[PBEsol] AuCu₃ [Pmm2, #25]: density = 12.41 g cm⁻³, average nearest-neighbor distance = 2.565 Å, a = 2.724 Å, cell length b = 4.256 Å, c lattice constant = 4.473 Å, average of the 12 shortest interatomic distances from the Cu site = 2.635 Å
[r2SCAN] TaV₅S₂ [Immm, #71]: size of the S NMR quadrupolar coupling C_Q = 2.53 MHz, highest pure quadrupole resonance frequency of sulfur = 1.37 MHz
[r2SCAN+SOC] AgSb(SO₄)₂ [R-3, #148], free carriers (electrons): Seebeck coefficient (1e+18 cm⁻³ doping, 600 K) = -544 uV/K, Seebeck coefficient (1e+19 cm⁻³ doping, 600 K) = -348 uV/K, Seebeck coefficient (1e+20 cm⁻³ doping, 600 K) = -166 uV/K, Seebeck coefficient (1e+21 cm⁻³ doping, 600 K) = -52 uV/K
[r2SCAN] Mg₄InSn₅ [P4/mmm, #123] (remark: metallic, and in good metals electrons carry most of the heat): B/G ratio = 5.74, longitudinal wave velocity = 3.25 km s⁻¹, transverse acoustic velocity = 1.22 km s⁻¹, mean acoustic wave velocity = 1.38 km s⁻¹, Debye temperature θ_D = 142 K, minimal lattice thermal conductivity (k_min) = 0.38 W m-1 K-1
[r2SCAN] BeAl₂GeO₆ [Pnma, #62]: ΔH_f = -2.80 eV/atom
[r2SCAN+rVV10] Co2Si-type Ni₂Si(101)–Ag(111) interface: work of separation = 2.48 J/m^2, work of adhesion (limited to the metal's work of cohesion) = 2.48 J/m^2, wetting angle = 0 °, interfacial separation = 1.91 Å
[r2SCAN+rVV10] cubic RuAl(111) grown on rhombohedral YOF(0001): smallest cross-interface atomic separation = 2.49 Å, interface dipole (ID) = 0.696 eV
[PBEsol] La₂Ni₃P₄ [P-4m2, #115], neutral vacant La site (VLa), 36-atom cell, from the pure elements: E_form = 4.97 eV
[r2SCAN0] GdTaO4 [P2/c]: volume per atom = 12.5 A^3/atom [experimental value: volume 12.61 Å³/atom (diffraction)]
[r2SCAN+rVV10] Co₃AuSb₁₂ [R-3, #148]: ρλ product along the least favorable axis = 33.4 ×10⁻¹⁶ Ω m², transport spin polarisation = 48 %
[r2SCAN with HSE06 band edges] film of HfRu on Ge(110) (remark: this method failed its lab check): n-SBH = 0.43 eV, p-SBH = 0.22 eV
[r2SCAN] Sc₄CoAl₃ [P4/mmm, #123]: saturation magnetization = 0.056 T, electron spin polarisation at ε_F = 24 %